Simulation summary

With PET-OMAD-S (machine-learned potential), we obtain for orthorhombic intermetallic BaSrAl8 (space group Cmmm) a volume of 22.3 Å3/atom. With HSE06@PBE, we obtain for monoclinic Ga2Al2P3As (space group Pm) (P = 1.5 GPa) a theoretical bandgap of 1.91 eV. With HSE06, we obtain for rhombohedral rubidium indium bromide (RbIn4Br5) (space group R-3m) a theoretical minimum direct band gap of 2.08 eV. With PBE, we obtain for LiPt (space group Fd-3m) a ΔH_f of -0.41 eV/atom. Calculations on Ti2CAl MAX phase (space group P63/mmc) with vdW-DF-C09 (remark: doubtful: it includes the strain energy of another functional's geometry) yield a ΔH_f of -0.80 eV/atom. Calculations on trigonal tantalum niobium telluride (Ta2Nb3Te10) (space group P-3m1) with r2SCAN+D4 yield a calculated density of 7.67 g/cc and a total DOS at the Fermi energy of 0.603 per eV per atom. With optB88-vdW, we obtain for an atomically thin sheet of trigonal germanium diselenide (space group P-3m1) (number of layers: 2) a cleaving energy of 0.38 J/m^2. With PBEsol, we obtain for the trigonal AlGaPAs (11-20) surface (space group P3m1) (7.9-Å-thick slab) a CBM depth below vacuum of 3.87 eV. With r2SCAN+rVV10, we obtain for CaPd2CuAs (space group P4/nmm) a calculated density of 7.40 g/cc, an energy above the convex hull of competing phases of 41 meV/atom, an energy of cohesion of 4.32 eV/atom and a total DOS at the Fermi energy of 0.34 per eV per atom. With derived from harmonic phonons (r2SCAN+U, with PBEsol+U's Born charges), we obtain for alpha-iron(III) oxide a harmonic volumetric phonon heat capacity ρc_v at 298 K calculated with r²SCAN+U of 3.13 MJ/(m³·K). Measurements on CuTaS3 (Pnma) find a band gap of 1.24 eV (photoluminescence). Calculations on monoclinic copper tantalum sulfide (CuTaS3) (space group P21/m) with HSE06 yield a theoretical bandgap of 1.11 eV. Calculations on cubic lithium antimonide (LiSb2) (space group Fm-3m) with r2SCAN yield a minimum plasma frequency over polarization directions of 10.00 eV, a flat-surface solar absorptance of 4 %, a plasmonic FOM (−Re ε/Im ε) at 300 nm of 5.78, a reflectivity R(λ = 300 nm) of 86 %, a visible light transmittance of a film 10 nm thick of 33 % and a polarization contrast in reflectance at 300 nm of 0 points.